Task: estimate the DFT (r2SCAN) result for ScAlCO [P6_3mc] (temperature: 300, carriers: holes, doping: 19).
Answer: effective polar phonon frequency in energy units 77 meV and P-wave modulus M as provided to AMSET 356 GPa

Task: estimate the DFT (r2SCAN) result for Ba4ONF2 [P2/m].
Answer: unscreened Drude plasma energy 3.38 eV, lowest plasmon energy ħω_pl 1.57 eV, width Δ(ħω) of the transparency band above the plasmon 0.80 eV, solar absorptance αs (opaque) 66 %, light transmittance τv of a 10 nm layer 90 % and hyperbolic bandwidth 0.00 eV

Q: What does optB86b-vdW give for TiTeSe [P3m1]?
A: The area-normalized exfoliation energy is 26.7 meV/Å^2.

Task: estimate the r2SCAN+rVV10 result for SrHgSiS4 [Ama2].
Answer: energy above the convex hull 0.0 meV per atom, cohesive energy 4.00 eV atom⁻¹, density 4.43 g/cm3 and DFT+SOC formation energy -1.169 eV atom⁻¹

Task: estimate the DFT (r2SCAN) result for Na2TcPb [P-6m2].
Answer: density 5.81 g/cm3, formation energy with respect to competing phases 65 meV per atom, cohesive energy 2.93 eV atom⁻¹ and density of states at the Fermi energy 0.53 per eV per atom

Task: estimate the r2SCAN+rVV10 shifted to the HSE06 gap result for Rb3LiNp2S6 [C2/m].
Answer: static refractive index n(0) 2.15, clamped-ion dielectric permittivity ε(∞) 4.64, refractive index at a wavelength of 589 nm 2.28, birefringence Δn at long wavelengths 0.146, optical anisotropy Δn (589 nm) 0.239 and direct optical absorption onset E_onset at 1 μm⁻¹ 2.53 eV

Task: estimate the PBE0 result for rubidium hexafluorozirconate [P-3m1].
Answer: calculated direct gap Eg^dir 10.00 eV

Task: estimate the hybrid DFT (HSE06) result for Mg3Zn3S2Se4 [P3m1] (at 1 GPa).
Answer: change in cell volume -1.629 %

Task: estimate the DFT (PBEsol) result for CuSb [P63/mmc].
Answer: calculated E_gap 0.00 eV

Q: What does DFT (r2SCAN) give for La2RuAuC [P4/mmm]?
A: The unscreened Drude plasma energy is 4.65 eV, the minimum unscreened ħω_p over polarizations is 3.96 eV, the lowest plasmon energy ħω_pl is 8.09 eV, the Q_LSP (−ε′/ε″) at 633 nm is 0.26, the solar absorptance αs (opaque) is 44 % and the light transmittance τv of a 10 nm layer is 33 %.

Task: estimate the DFT (r2SCAN) result for CuCdZnF6 [P-31c].
Answer: me* 24.00 m0

Q: What does r2SCAN+U give for Cs2UI2Br4 [I4/mmm]?
A: The magnetisation μ0M is 0.060 T.

Task: estimate the DFT (r2SCAN) result for Y20Si12C [P2/m].
Answer: ρλ figure of merit along the worst transport axis 77.4 ×10⁻¹⁶ Ω m²

Task: estimate the PET-OMat-S (machine-learned potential) result for ZrNb3C4 [Pmmm].
Answer: lowest Γ-point phonon frequency excluding acoustic modes (imaginary reported as negative) 92.10 cm^-1

Q: What does DFT (r2SCAN) give for dipotassium hexafluorozirconate [C2/c]?
A: The Bader partial charge averaged over K sites is 0.90 e, the Bader partial charge averaged over Zr sites is 2.88 e and the Bader partial charge averaged over F sites is -0.78 e.

Q: What does r2SCAN+U give for VSiO(PO4)2 [P4/ncc] (at 600 K)?
A: The phonon thermal conductivity is 2.4 W m⁻¹ K⁻¹, the κ_lat without phonon-isotope scattering is 2.4 W m⁻¹ K⁻¹, the phonon thermal conductivity for a grain size of 100 nm is 2.0 W m⁻¹ K⁻¹, the lattice heat diffusivity is 0.83 mm²/s, the constant-volume heat capacity is 2.91 MJ/(m³ K) and the heat-capacity-weighted anharmonic phonon linewidth as a percentage of frequency is 4.1.

Q: What does r2SCAN+rVV10 give for Fm-3m Ar(100) on Fm-3m PbS(100)?
A: The work of separation (WoS) is 0.133 J m⁻², the minimum interfacial distance is 3.67 Å and the interfacial dipole is -0.0999 eV.

Q: What does DFT (r2SCAN) give for Ra2CaReO6 [Fm-3m]?
A: The imaginary dielectric function ε2 (interband only) at 3 eV is 0.48 and the imaginary dielectric function ε2 (interband only) at 5 eV is 2.8.

Task: estimate the r2SCAN+rVV10 result for SrZnSbBr [R-3m].
Answer: number of 3d electrons per zinc atom in filled states 10, centroid of the occupied Zn 3d PDOS (E_VBM = 0) -7.36 eV, number of 5s electrons per antimony atom in filled states 1.8, centroid of the occupied Sb 5s PDOS (E_VBM = 0) -9.33 eV, number of 5p electrons per antimony atom in filled states 4.8 and centroid of the occupied Sb 5p PDOS (E_VBM = 0) -2.35 eV

Task: estimate the DFT (r2SCAN) result for LaNiIrAl5 [Imm2].
Answer: elastic stiffness C11 187 GPa, elastic stiffness C12 72.3 GPa, elastic stiffness C13 42.8 GPa, elastic stiffness C22 202 GPa, elastic stiffness C23 79.7 GPa and elastic stiffness C33 154 GPa

Q: What does DFT (r2SCAN) give for RbCdIn6 [P4/mmm]?
A: The 4d-projected local density of states at the Fermi level per eV per cadmium atom is 0.006, the 5s-projected local density of states at the Fermi level per eV per indium atom is 0.047 and the 5p-projected local density of states at the Fermi level per eV per indium atom is 0.29.

Task: estimate the r2SCAN+rVV10 result for Ba2GeSe2S2 [P2_1/m].
Answer: m*h,b 0.37 m0, hole effective mass at 8° from [101] 2.4 m0 and hole effective mass at 7° from [10−1] 3.3 m0

Task: estimate the DFT (r2SCAN) result for Ni4Ir3 [I4/mmm].
Answer: N(EF) with SOC 1.13 per eV per atom and SOC-corrected cohesive energy 5.30 eV atom⁻¹

Q: What does DFT (r2SCAN) give for the (311) surface of Sm2SCl4 [C2/c] (ending in half a plane of Cl over half a plane of Cl and SCl)?
A: The γ_surf is 0.35 J m⁻².

Q: What does r2SCAN+rVV10 give for 1L-WSe2 in contact with Al (100)?
A: The energy per unit area to separate the interface into unrelaxed slabs is 0.376 J m⁻², the equilibrium interlayer distance deq is 3.35 Å, the contact work function is 4.372 eV and the vacuum level (VL) shift due to the added sheet is -0.029 eV.

Q: What does r2SCAN+U give for NiScAlO4 [Imma]?
A: The Néel temperature is 16 K, the magnetic transition temperature (MFA) is 29 K and the Weiss temperature is -8.5 K.

Task: estimate the DFT (PBEsol) result for ZrAu3 [I4/mmm].
Answer: V/N 17.9 Å³ per atom

Q: What does r2SCAN+SOC give for electrons in α-LiAlH4 [P21/c]?
A: The maximum power factor per unit relaxation time (PF/τ) at room temperature is 14 ×10¹⁰ W/(m K² s), the maximum power factor per unit relaxation time (PF/τ) at 600 K is 40 ×10¹⁰ W/(m K² s) and the maximum power factor per unit relaxation time (PF/τ) at 900 K is 66 ×10¹⁰ W/(m K² s).

Task: estimate the DFT (r2SCAN) result for InSn2S4 [Cmmm].
Answer: modulus of elasticity in shear 27 GPa and E-modulus 69 GPa

Task: estimate the DFT (PBEsol) result for RuCo3Ag [R3m] (at 4 GPa).
Answer: net spin moment 0.92 Bohr magnetons per atom

Q: What does DFT (r2SCAN) give for Ti2PdPt3 [Cmmm]?
A: The normalized volume derivative of the magnetic moment, (V/M)(dM/dV) is 0.57 and the K is 223 GPa.

Q: What does hybrid DFT (HSE06) give for zinc-blende mercury(II) selenide?
A: The V/N is 29.6 Å³ per atom.
In the lab, it shows a volume of 28.07 Å³/atom (diffraction).